Q: What does DFT-HSE06 give for V2SiMoC4 [#156] (-1% isotropic strain within the (0001) plane)?
A: The volume is 11 Å³ per atom.

Q: What does DFT-r2SCAN give for zinc metagermanate (ZnGeO3) [#38]?
A: The volume is 14 Å³ per atom.

Task: estimate the DFT-r2SCAN result for Y2W2O7 [#109] (spin-restricted).
Answer: volume 12 Å³ per atom

Q: What does DFT-r2SCAN give for CdZn4Se5 [#82]?
A: The volume is 24 Å³ per atom.

Task: estimate the DFT-HSE06 result for Ag6Cu2Zn [Fmmm].
Answer: volume 16 Å³ per atom

Q: What does OFR2 give for Mo2VRh [#123]?
A: The volume is 14 Å³ per atom.

Task: estimate the rev-vdW-DF2 result for PtTe [#166] (uniaxial strain ∥ [1-100]: +1.2%).
Answer: volume 24 Å³ per atom
Experimentally, unstrained PtTe (R-3m) has a volume of 22.65 Å³/atom (diffraction).

Q: What does DFT-r2SCAN give for γ-Si3N4 [Fd-3m]?
A: The volume is 8 Å³ per atom.
Experiment gives Si3N4 (P63/m) a volume of 10.42 Å³/atom (diffraction).

Q: What does DFT-PBEsol give for FePd3 [#123]?
A: The volume is 14 Å³ per atom.

Task: estimate the DFT-r2SCAN result for TiTaRe2 [#225].
Answer: volume 16 Å³ per atom

Q: What does PET-OMat-S (machine-learned potential) give for Ti8Fe2InGa5 [#139]?
A: The volume is 16 Å³ per atom.

Q: What does DFT-r2SCAN give for Ra2InO3F [#129]?
A: The volume is 18 Å³ per atom.

Q: What does r2SCAN+rVV10 give for Zn3Al2O6 [#160]?
A: The volume is 10 Å³ per atom.

Task: estimate the DFT-PBEsol result for PtCuPTe2 [#36] (+2% isotropic strain within the (100) plane).
Answer: volume 22 Å³ per atom

Q: What does DFT-r2SCAN give for Y3Ag2 [Pbam]?
A: The volume is 26 Å³ per atom.

Q: What does r2SCAN+D4 give for MgZn5O6 [#164]?
A: The volume is 10 Å³ per atom.

Task: estimate the EAM (force field) result for TaPd [#129] (+1.5% isotropic strain within the (001) plane).
Answer: volume 17 Å³ per atom

Task: estimate the DFT-r2SCAN result for Ba2Au3Ga4Sn [#115].
Answer: volume 23 Å³ per atom

Task: estimate the DFT (LDA) result for boron monoselenide (BSe) [#164].
Answer: volume 16 Å³ per atom

Task: estimate the DFT-HSE06 result for Ta2TiV2N5 [#156].
Answer: volume 10 Å³ per atom

Task: estimate the r2SCAN+rVV10 result for half-Heusler FeTiTe.
Answer: volume 16 Å³ per atom

Task: estimate the DFT-r2SCAN result for beta-LaYbS3.
Answer: volume 24 Å³ per atom
As measured, LaYbS3 (Cmcm) has a volume of 23.58 Å³/atom (diffraction).

Task: estimate the DFT-r2SCAN result for Ag2CdGeTe2Se2 [#5].
Answer: volume 29 Å³ per atom

Q: What does DFT-r2SCAN give for Cu15Al4Ge [#123]?
A: The volume is 12 Å³ per atom.